Computed values

r2SCAN+rVV10 gives Sb2(HPO3)3 (space group P-1) a volume of 13.6 Å³/atom. Experimentally, it has a volume of 13.85 Å³/atom (diffraction).

MACE-MPA-0+D3(BJ) (machine-learned potential) gives a two-dimensional (2D) nanosheet of BiSbSeTe2 (space group R3m, rhombohedral) (3 layers thick) a cleavage energy of 0.44 J/m2.

r2SCAN+rVV10 predicts that NiP8 (space group C2/m, monoclinic) has a density of 3.19 g/cm³.

PBE, from the optical spectrum predicts that MgGaAl (space group Pnma, orthorhombic) (wavelength: 633, thickness: 10) has a plasma energy of the free electrons of 5.46 eV.

r2SCAN+rVV10 predicts that LaSeCl (space group Pnma, orthorhombic) has a volume of 25.1 Å³/atom.

r2SCAN with independent particles and HSE06's gap gives AgMgF5 (space group C2/c, monoclinic) an electronic permittivity by independent particles of 2.95, a Abbe number of 10.1, a spread of the onset of absorption between polarisations of 0.14 eV and an absorption coefficient at 589 nm of 0.00 per μm.

PBE gives Y2RhPtGa2 (space group Pmn2_1, orthorhombic) a density of 8.75 g/cm³, an energy above competing phases of -1 meV/atom, a cohesive energy of 5.15 eV/atom and a states at Fermi level of 0.43 per eV per atom.

r²SCAN predicts that Mo2B3 (space group P6_3/mmc, hexagonal) has an energy of formation of -0.17 eV/atom.

PBEsol predicts that ferroelectric NaNO2 (+2.25% [010]/[100] shear strain) has a shear modulus (Hill average) of 11.54 GPa, a Young's modulus (Hill average) of 30.24 GPa, an energy relative to the unstrained cell of 0.213 meV/atom, a shear stress of 0.227 GPa and a Poisson's ratio (Hill average) of 0.310.

r2SCAN+rVV10 predicts that CsAgCl3 (space group I4/mmm, tetragonal) has a volume of 26.9 Å³/atom. As measured, CsAgCl3 (I4/mmm) has a volume of 28.23 Å³/atom (diffraction).

r²SCAN predicts that Li2NiSn (space group F-43m, cubic) has a density of 5.53 g/cm³, an energy above competing phases of 17 meV/atom, a cohesive energy of 3.09 eV/atom and a states at Fermi level of 0.42 per eV per atom.

PBEsol predicts that shandite-type Ni3Sn2S2 (-1.2% axial strain in the [0001] direction) has a density of states within about 0.2 eV of the Fermi level of 0.489 states/eV per atom, an energy relative to the unstrained cell of 1.052 meV/atom and a uniaxial stress, positive in tension of -1.875 GPa.

r²SCAN gives LiLuIn2 (space group Fm-3m, cubic) an energy of formation of -0.42 eV/atom.

PBEsol predicts that LaCuBiAs (space group P4/nmm, tetragonal) has a density of 8.76 g/cm³ and a states at Fermi level of 0.26 per eV per atom.

r²SCAN predicts that YIrPtSi2 (space group P4/nmm, tetragonal) has a density of 10.54 g/cm³, an energy above competing phases of -27 meV/atom, a cohesive energy of 6.45 eV/atom and a states at Fermi level of 0.28 per eV per atom.

PET-OMat-S (machine-learned potential) predicts that breithauptite (NiSb) (space group P6_3/mmc, hexagonal) (under 20 GPa) has a lowest optical phonon at the zone centre (negative if imaginary) of 170.6 cm⁻¹.

LDA gives 2H-AgInO2 (space group P6_3/mmc, hexagonal) a calculated band gap of 0.42 eV. In experiments on AgInO2 (3-layer polytype, R-3m), the band gap is 2.05 eV (powder, diffuse reflectance).

r2SCAN+U+rVV10 gives ScCrF5 (space group C2/c) an energy of formation of -3.56 eV/atom.

r²SCAN predicts that RbK2TbCl6 (space group R3) (remark: without LO-TO splitting) has a top optical phonon of 272 cm-1.

PET-MAD-S 1.6 (machine-learned potential) gives SiRuGe (space group P4/nmm, tetragonal) an elastic constant C44 of 62.58 GPa, a Poisson's ratio (Hill average) of 0.278, a longitudinal speed of sound in a polycrystal of 5.665 km/s, a transverse speed of sound in a polycrystal of 3.139 km/s and an elastic Debye temperature of 421.0 K.

r²SCAN gives Li2BaPt (space group Pmmn) a mean ε2 of the transitions between bands from 800 to 2500 nm of 34.6, a mean absorption of a small sphere in water from 700 to 1350 nm of 6.0 μm² per μm³ and a mean absorption of a small sphere in water from 400 to 700 nm of 32.1 μm² per μm³.

PBEsol gives YAg2Sn (space group Fm-3m) a density of states within about 0.2 eV of the Fermi level of 0.331 states/eV per atom, a mean Fermi velocity of 8.290 10⁵ m/s, a shear modulus (Hill average) of 18.70 GPa, a Young's modulus (Hill average) of 52.32 GPa, an elastic constant C11 of 92.96 GPa and an elastic constant C12 of 83.19 GPa.

PBEsol predicts that ScAlO3 (space group C2/m) (-0.75% biaxial strain in the (001) plane) (remark: doubtful) has a mean electron mass of 1.35 m_e.

r²SCAN gives ordered Ba0.5Ca0.5Cu4 (space group P6/mmm, hexagonal) a density of 6.08 g/cm³, a cohesive energy of 3.53 eV/atom and a states at Fermi level of 0.376 per eV per atom.

VASP (PBEsol) gives RhBe (B2) with Be richness of 0.7 a share of the leading facets of 82.9 %, a mean work function of 4.17 eV and a mean surface stress of -0.304 N/m.

r2SCAN+U gives Ca3ZnCr8O16 (space group P-4m2, tetragonal) a largest atomic moment of 2.47 μB, a magnetisation of 0.00 T and a lead of parallel spins over the best other order of -5 meV per magnetic atom.

a learned potential, which relaxed it where DFT didn't gives Ca3HgTe (space group P4/nmm, tetragonal) a volume, as a learned potential alone relaxes it of 31.60 Å³ per atom, a formation energy, as a learned potential alone relaxes it of -0.913 eV per atom and an energy above rivals, as a learned potential alone relaxes it of 114 meV per atom.

BLYP predicts that TaMoN2 (space group P6_3/mmc, hexagonal) has a density of states within about 0.2 eV of the Fermi level of 0.291 states/eV per atom.

r²SCAN predicts that Li3NbO4 (space group I-42m) (remark: without LO-TO splitting) has a top optical phonon of 815 cm-1.

r2SCAN linear response, mean field gives KFeF4 (space group Cmcm) a mean-field Néel temperature by linear response of 449 K.

LDA gives PbReSe4 (space group P3m1, trigonal) (under 0.5 GPa) a density of states within about 0.2 eV of the Fermi level of 0.849 states/eV per atom, a spin polarisation near the Fermi level of 6.50 % and a largest spin moment on one atom of 0.520 μB.

WC predicts that TiTaGe2 (space group R-3m, rhombohedral) has a calculated band gap of 0.00 eV.